compound, space group, case, observed, method, remark, result
orthorhombic Sr3TeSe2, No. 71, hole-type charge carriers, -, HSE06+SOC, -, thermopower at 600 K for a doping level of 1e+18 cm⁻³ 537 μV/K; thermopower at 600 K for a doping level of 1e+19 cm⁻³ 343 μV/K; thermopower at 600 K for a doping level of 1e+20 cm⁻³ 176 μV/K; thermopower at 600 K for a doping level of 1e+21 cm⁻³ 68 μV/K
rhombohedral Sr3As, No. 166, -, -, r2SCAN+rVV10, -, "optical dielectric constant (real part, 633 nm) 0.18; optical dielectric constant (imaginary part, 633 nm) 5.7"
Mg2SnBi, P4/mmm, -, -, r2SCAN+rVV10, -, Sn 5s PDOS at E_F (states/eV/Sn atom) 0.053; Sn 5p PDOS at E_F (states/eV/Sn atom) 0.58; Bi 6s PDOS at E_F (states/eV/Bi atom) 0.032; Bi 6p PDOS at E_F (states/eV/Bi atom) 0.34
orthorhombic lead orthostannate (Pb2SnO4), No. 55, "(110)-oriented surface, against: water", -, "HSE06, as a correction to r2SCAN+rVV10", -, surface HSE06-calculated ionization energy (IE) 5.05 eV; surface electron affinity χ calculated with HSE06 1.91 eV
InGaN2, P3m1, at 1.5 GPa, -, GFN1-xTB (tight binding), -, average volume per atom 14.7 Å^3/atom
orthorhombic magnesium orthogermanate (Mg2GeO4), No. 55, "(010)-oriented surface, 9.0 Å film", -, DFT (r2SCAN), -, E_vac − E_CBM 2.79 eV
tetragonal LaMnSi, No. 129, -, "ordered moment 3.27 μB (powder, for Mn, 1.4 K, neutron diffraction)", DFT (r2SCAN), doubtful: it relaxed to a cell whose proportions differ from the given one's by over 8%, average DOS within approximately ±0.2 eV of the Fermi level 0.490 states/eV per atom; spin polarization ratio near the Fermi energy -49.29 %; max. atomic spin moment m_s 3.891 μ_B
YNbCo2Sb2, Pmn21, -, -, r2SCAN shifted to the HSE06 gap, -, theoretical onset–gap separation (E_onset − E_gap) 0.17 eV; photon energy hν at the 10 per micron onset of direct absorption 1.91 eV; direct absorption coefficient at 589 nm 24 per μm; photovoltaic efficiency limit of a 0.5 μm film from direct optical transitions 27.8 %
tetragonal AcBiO4, No. 88, -, -, DFT (r2SCAN), -, m_e* in the ab plane 0.42 m₀; electron effective mass along c 0.41 m₀
rhombohedral Cu2MnTi3Se8, No. 166, -, -, DFT (r2SCAN), -, "normalized volume derivative of the magnetic moment, (V/M)(dM/dV) 0.21; B 75.2 GPa"
tetragonal Li2La2Rh4B, No. 139, -, -, DFT (r2SCAN), -, perceptual lightness L* 76; redness (a*) 1; CIE 1976 b* coordinate -3; metric chroma C*_ab 3
Ti3TaMo8, Immm, -, -, PET-OMat-S (machine-learned potential), -, ΔH_f -0.16 eV per atom